Measured properties

By experiment, one obtains for TlH2C6S4I4N2 (Pnma, Z = 4, 120 K, diffraction) a unit-cell volume of 1682 Å³.
By experiment, one obtains for HfGa (Pbcm, 24 atoms per cell, diffraction) a unit-cell volume of 440.4 Å³.
Measurements on NaCrSe2 (F5_1, R-3m, hexagonal axes, 12 atoms per cell) yield a unit-cell volume of 246.1 Å³.
By experiment, one obtains for SrNdCuS3 (Eu2CuS3 type, orthorhombic, Pnma, Z = 4, single crystal, Pnma setting, single-crystal XRD) a unit-cell volume of 546 Å³.
By experiment, one obtains for IrSi3 (hexagonal IrSi3 type, P63mc, Z = 2, powder) a unit-cell volume of 108.8 Å³.
Measurements on CoFe2O4 (spinel, Fd-3m, 56 atoms per cell, ceramic, XRD) yield a unit-cell volume of 591.5 Å³.
Measurements on U(FeB3)2 (Immm, 18 atoms per cell, single crystal, single-crystal X-ray diffraction) yield a unit-cell volume of 159.5 Å³.
Measurements on HgIn2S4 (spinel, Fd-3m, Z = 8) yield a unit-cell volume of 1264 Å³.
By experiment, one obtains for ZnTe (zincblende, F-43m, 8 atoms per cell, 298 K) a unit-cell volume of 225 Å³.
By experiment, one obtains for BW2 (C16, I4/mcm, Z = 4) a unit-cell volume of 147.1 Å³.
By experiment, one obtains for SmRh (Pm-3m, 2 atoms per cell, diffraction) a unit-cell volume of 41.64 Å³.
Measurements on NbH5C3NCl5 (Pna21, Z = 4, 293 K, diffraction) yield a unit-cell volume of 1092 Å³.
Measurements on BiH6C5NCl4 (Cc, Z = 4, 298 K, diffraction) yield a unit-cell volume of 1048 Å³.
By experiment, one obtains for SrTb2O4 (CaFe2O4-type orthorhombic, Pnma, 28 atoms per cell, 300 K, Pnam setting, X-ray powder diffraction) a unit-cell volume of 418.1 Å³.
By experiment, one obtains for Na2CaP4O12 (P4/nbm, Z = 2, diffraction) a unit-cell volume of 449.4 Å³.
Measurements on C11H7ClO3 (P-1, 44 atoms per cell, 290 K, diffraction) yield a unit-cell volume of 478.5 Å³.